First-principles data

compound	space group	system	functional	result	experiment
MnS2	R-3m	+1.2% biaxial strain in the (0001) plane	r²SCAN+rVV10	magnetic moment 1.00 μB/atom	-
SrCO₃	R3m, no. 160	-	r²SCAN+rVV10	volume 12.5 Å³/atom	SrCO3 (Pnma): volume 12.84 Å³/atom (diffraction)
Ag₆ReF₁₂	R-3, no. 148	-	r²SCAN	states at Fermi level with spin-orbit coupling 0.36 per eV per atom	-
K2ZnSi2O6	C2221	electrons	HSE06+SOC	Seebeck coefficient at 600 K (doping 1e+18 per cm³) -482 μV/K; Seebeck coefficient at 600 K (doping 1e+19 per cm³) -287 μV/K; Seebeck coefficient at 600 K (doping 1e+20 per cm³) -116 μV/K	-
SbSiTe₂	P-3m1, no. 164	no spin	r²SCAN+rVV10	volume 30.5 Å³/atom	-
LiBiSnCl₆	P-31c, no. 163	-	r²SCAN+rVV10	volume 26.6 Å³/atom	-
CuAlBrCl₃	P1, no. 1	-	r²SCAN+rVV10	volume 24.5 Å³/atom	-
Ag₂IrF₆	C2/m, no. 12	-	HSE	electronic permittivity 3.06; refractive index 1.75; birefringence 0.052; reflectance below the gap 0.074; electronic polarisability 12.9 Å³ per formula unit	-